Simulation summary

Crystal; Symmetry; Theory; Remark; Result; measured
Nowotny–Juza lithium zinc arsenide; -; r2SCANh; -; "calculated minimum direct energy gap 1.72 eV; theoretical density 4.75 g/cm³"; band gap 1.51 eV (300 K, optical absorption edge), density 4.58 g/cm³ (zincblende)
stannite copper magnesium tin sulfide; -; HSE06 hybrid DFT; -; calculated minimum direct energy gap 1.48 eV; band gap 1.6 eV
stannous oxide; Pca2₁, no. 29; HSE06 hybrid DFT; -; calculated minimum direct energy gap 3.00 eV; SnO (P4/nmm): smallest direct gap 2.27 eV
Cs₂OHCl; P2₁/m, no. 11; HSE06 hybrid DFT; -; calculated minimum direct energy gap 5.44 eV; -
barium aluminum telluride BaAl₂Te₄; Ama2, no. 40; HSE06 hybrid DFT; -; calculated minimum direct energy gap 2.61 eV; -
KCaInSb2; I-4m2; r2SCAN+rVV10; -; calculated minimum direct energy gap 0.59 eV; -
ErPS; Pnma, no. 62; HSE06 hybrid DFT; 4f levels left out; calculated minimum direct energy gap 0.66 eV; -
beryllium carbonate; P4₂/mnm, no. 136; HSE06 hybrid DFT; -; calculated minimum direct energy gap 7.68 eV; -
BeB₂CN₄; Cm, no. 8; HSE06 hybrid DFT; -; calculated minimum direct energy gap 5.02 eV; -
lithium aluminum selenide; Pna2₁, no. 33; HSE06 hybrid DFT; -; calculated minimum direct energy gap 4.22 eV; band gap 3.6 eV (powder, optical band gap)
wurtzite aluminum antimonide; P6₃mc, no. 186; HSE06 hybrid DFT; -; calculated minimum direct energy gap 1.64 eV; AlSb (F-43m): smallest direct gap 2.22 eV
ThOCl₂; R3m, no. 160; r2SCAN+rVV10; -; calculated minimum direct energy gap 4.31 eV; -